Calculated properties

Zr2Zn2Al (space group I4/mmm, #139); r²SCAN; volume: 17.7 Å³ per atom
V4ZrS5Se5 (space group P3m1); rVV10; volume: 20.4 Å³ per atom
Na3VTe4 (space group R3m, #160), pressure: 3 GPa; HSE06; volume: 27.4 Å³ per atom
PtLi7 (space group Fm-3m); PBEsol; volume: 15.1 Å³ per atom
Y3Sc2 (space group C2/c, #15); r²SCAN; volume: 30.1 Å³ per atom
TiNb2 (space group P-3m1, #164); r²SCAN+rVV10; volume: 17.5 Å³ per atom
Mn3ZnCN (space group P-3m1, #164); r²SCAN; volume: 10.7 Å³ per atom
MnPdO4 (space group C2/m, #12); SevenNet-l3i5+D3(BJ) (machine-learned potential); volume: 11.3 Å³ per atom
GaAl3N3As (space group Cm, #8), pressure: 6 GPa; HSE06; volume: 12.7 Å³ per atom
RuBi2Sb2I2 (space group Cm, #8); optB86b-vdW; volume: 33.1 Å³ per atom
Cd2V2O7 (space group C2/m, #12); r²SCAN; volume: 14.1 Å³ per atom [lab value: Cd2V2O7 (P-1): volume 12.79 Å³/atom (296 K, diffraction)]
Zr4TiC4 (space group I4/m, #87); PET-OMat-S (machine-learned potential); volume: 13.9 Å³ per atom